crystal & space group & system & theory & remark & theoretical band gap E$_{g}$ [eV] & experiment \\
\hline
monoclinic MgO$_{2}$F$_{2}$ & C2/m & - & HSE & - & 4.43 & - \\
monoclinic Pu$_{2}$Br$_{5}$ & P2$_{1}$/m & - & HSE & - & 0.11 & - \\
trigonal SnHfSe$_{4}$ & P$\bar{3}$m1 & - & GW (G₀W₀@PBE) & - & 1.14 & - \\
trigonal ZnMgSe$_{2}$ & P3m1 & - & HSE & - & 2.78 & - \\
monoclinic Ba$_{2}$SiGeSe$_{6}$ & C2 & - & GGA-PBEsol & - & 1.20 & - \\
cubic ReSnF$_{6}$ & Fm$\bar{3}$m & - & HSE & - & 4.13 & - \\
rhombohedral PtPdH$_{6}$ & R$\bar{3}$ & biaxially strained by +1.6% in the (10$\bar{1}$0) plane & TM & - & 0.00 & - \\
β-cristobalite SiO2 & I-42d & +4.5% biaxial strain in the (100) plane & GLLB-SC & - & 9.87 & unstrained SiO2 (phase not stated): band gap = 9.0 eV (300 K) \\
tetragonal CoMnNpP$_{2}$ & I$\bar{4}$m2 & - & r²SCAN & - & 0.00 & - \\
orthorhombic strontium peroxide & Cmcm & - & evGW@r²SCAN & - & 6.36 & - \\
tetragonal BiBaLi & P4/nmm & - & DFT-LDA & doubtful: the gap is so narrow that the bands may be crossed or inverted & 0.09 & - \\
chondrodite (Mg$_{5}$Si$_{2}$O$_{8}$F$_{2}$) & - & - & GW (G₀W₀@r²SCAN) & - & 8.91 & - \\
Rb2CuCoBr6 & P-1 & - & HSE & - & 1.52 & - \\
triclinic C$_{18}$H$_{18}$N$_{4}$O$_{8}$S$_{2}$Zn & P$\bar{1}$ & - & HSE & - & 3.52 & - \\
2H-tungsten disulfide & - & +3.6% shear deformation between [11$\bar{2}$0] and [1$\bar{1}$00] & HSE06+D3 & - & 1.67 & unstrained WS2 (2H, P63/mmc): band gap = 1.35 eV (single crystal, 300 K, indirect, optical absorption) \\
cubic SnZrBa$_{2}$O$_{6}$ & Fm$\bar{3}$m & - & GW (G₀W₀@HSE06) & - & 6.67 & BaZr0.5Sn0.5O3 (alloy, Pm-3m): band gap = 4.2 eV (UV-vis diffuse reflectance at room temperature) \\